DFT results

When Al substituting for Si in HfGe2Si3N8 (R-3m) (1 in 6) is calculated with HSE (remark: doubtful: it includes the strain energy of another functional's geometry), the substitution energy E_sub is 1.21 eV.

We ran r2SCAN+rVV10 on NpGeI6 (C2/m) and found that its cohesive energy per atom is 2.99 eV/atom, its crystal density is 5.48 g cm⁻³ and its formation energy with SOC is -0.770 eV/atom.

When the point defect H_i in tetragonal ZnMgSe2 (I-42d) is calculated with r2SCAN+rVV10 with HSE06 band edges, the (−1/+1) transition level above the valence band is 1.74 eV and the (−1/+1) transition level below the conduction band is 1.32 eV.

When P4/mmm Sr2Nb5O9(001) on P63/m Si3N4(10-10) is calculated with r2SCAN+rVV10 (remark: this method failed a lab check: work of separation), the ideal work of separation is 1.98 J/m^2.

We ran r²SCAN on tetragonal Al2Rh3Sc (P4/mmm) and found that its ρ × λ (worst axis) is 27.1 ×10⁻¹⁶ Ω m².

We ran r2SCAN shifted to the HSE06 gap on trigonal Pu2LiRb3O9 (P-3m1) and found that its n(E ⊥ c) at 589 nm is 2.40 and its refractive index nc at 589 nm is 2.43.

We ran r²SCAN on ZrTa3N6 (P21/m) and found that its formation enthalpy is -1.36 eV/atom.

When tetragonal Fe2Sr3O7 (I4/mmm) is calculated with r2SCAN+DMFT at 600 K, the proportion of states on the magnetic ions at the poorer edge of the DMFT band gap, defined as 0 if the gap is absent or set by a broad band is 0.00 %.

We ran r²SCAN on Sc4Ag2GaAl (R-3m) and found that its CIE L* is 74, its color coordinate a* is 0.00, its CIELAB b* (+ yellow, − blue) is 5 and its CIE 1976 a,b chroma is 5.

We ran r2SCAN+rVV10 on the In4Sn3O12(001)/KNdS2(0001) interface and found that its ideal work of separation is 0.49 J/m^2 and its shortest distance across the interface is 2.55 angstrom.

We ran r²SCAN on FeInO3 (C2/m) and found that its average volume per atom is 12.6 A^3/atom. In experiments on FeInO3 (P63/mmc), the volume is 11.67 Å³/atom (296 K, diffraction).

When RbF2 (I4/mmm) is calculated with r²SCAN, the net spin moment is 0.00 μB per atom.

We ran PET-MAD-S 1.6+D3(BJ) (machine-learned potential) on triclinic C14H30Cl2N4O8 (P1) (at 2 gigapascals) and found that its average volume per atom is 7.5 A^3/atom. When C14H30Cl2N4O8 (P1) at ambient pressure is measured, the volume is 8.63 Å³/atom (293 K, diffraction).

When monoclinic Yb2Te4O11 (C2/c) is calculated with r²SCAN, the 5d orbital population per Yb atom (occupied states) is 1.2, the ytterbium 5d band centre (filled states only, valence band top at zero) is -3.55 eV, the 4f orbital population per Yb atom (occupied states) is 13, the ytterbium 4f band centre (filled states only, valence band top at zero) is -1.61 eV, the 5s orbital population per Te atom (occupied states) is 1.3 and the tellurium 5s band centre (filled states only, valence band top at zero) is -8.26 eV.

We ran HSE on Ni substituting for Au in CaAu4Cd2 (I4/mmm) (1 in 16) (remark: doubtful: it includes the strain energy of another functional's geometry) and found that its substitution energy E_sub is 0.95 eV.

When tetragonal SnV2 (I4/mmm) (+1.5% (001) biaxial strain) is calculated with r²SCAN, the calculated energy band gap is 0.00 eV.

We ran r²SCAN on Pd5PtAl6 (Immm) and found that its incompressibility is 176 GPa.

We ran r2SCAN, against HSE06's band edges on the point defect Sb_i in pyrochlore Sc2Si2O7 and found that its donor CTL below the CB minimum is 1.47 eV and its depth ΔE of the deepest defect level from the closer of Ec and Ev is 2.10 eV.

We ran rev-vdW-DF2 on rhombohedral TaS2H (R3m) and found that its min. optical phonon freq. at Γ (imag. as negative) is 255.8 1/cm.

We ran r²SCAN on the (112) face of tetragonal SnAuCu (I4/mmm) and found that its work function is 4.54 eV.

When monoclinic Zn2Li2AsP (Cm) is calculated with r²SCAN, the min. optical phonon freq. at Γ (imag. as negative) is 89.32 1/cm, the mean clamped-ion dielectric constant is 10.67 and the direction-averaged n(0) is 3.266.

We ran r2SCAN+U on rhombohedral Fe5Ba7Ge2O20 (R-3m) and found that its electronic DOS at the Fermi energy is 0.062 per eV per atom.

We ran r²SCAN on cubic WSc3N (Pm-3m) and found that its incompressibility is 125 GPa.

We ran r2SCAN+rVV10 with HSE06 band edges on the point defect Se_Cd in tetragonal ZnCdSe2 (I-42d) (under the most favorable growth conditions for the defect) and found that its formation energy for EF in the middle of the band gap is 1.50 eV.